Computed values

Calculations on Ni4Hf2ScSi4 (space group Immm, no. 71) with DFT (r2SCAN) yield a mean atomic volume of 14.0 Å3/atom. With DFT (PBEsol), we obtain for GaAl3Fe2 (space group C2, no. 5) (-0.5% equibiaxial strain in (001)) a mean atomic volume of 12.5 Å3/atom. With hybrid DFT (HSE06), we obtain for GaZnF5 (space group Immm, no. 71) (ε_[100] = -1.5%, uniaxial) a mean atomic volume of 12.6 Å3/atom. Calculations on InNaF3 (space group C2/m, no. 12) with DFT (r2SCAN) yield a mean atomic volume of 15.7 Å3/atom. Calculations on TiMnSm2O6 (space group P2_1/c, no. 14) with PBE+U yield a mean atomic volume of 12.5 Å3/atom. Experiment gives it a volume of 12.14 Å³/atom (diffraction). With DFT (r2SCAN), we obtain for InLa2SrN (space group P4/mmm, no. 123) a mean atomic volume of 27.7 Å3/atom. With r2SCAN+rVV10, we obtain for Ba6Pt2HI3 (space group C2/m) a mean atomic volume of 37.0 Å3/atom. Calculations on Mg3PtIn3 (space group P63/mmc) with DFT (r2SCAN) yield a mean atomic volume of 21.1 Å3/atom. Calculations on HoCuPb (space group P63mc) with DFT (r2SCAN) yield a mean atomic volume of 22.0 Å3/atom. With DFT (r2SCAN), we obtain for Cd2HgPt3 (space group Cmcm, no. 63) (NM calculation) a mean atomic volume of 17.5 Å3/atom. With DFT (r2SCAN), we obtain for Gd2BiO2 (space group I4/mmm) a mean atomic volume of 20.8 Å3/atom. With HSE03+SOC, we obtain for NbTi2 (space group I4/mmm, no. 139) a mean atomic volume of 17.3 Å3/atom. Calculations on LiO2F (space group P4_2/ncm, no. 138) with r2SCAN+D3(BJ) yield a mean atomic volume of 12.7 Å3/atom. With r2SCAN+rVV10, we obtain for BiPoBr (space group P3m1, no. 156) a mean atomic volume of 35.7 Å3/atom. Calculations on BiIrTi (space group F-43m, no. 216) (at p = 2 GPa) with hybrid DFT (HSE06) yield a mean atomic volume of 19.9 Å3/atom. With DFT (r2SCAN), we obtain for Mn2LaC2 (space group I4/mmm, no. 139) a mean atomic volume of 13.0 Å3/atom.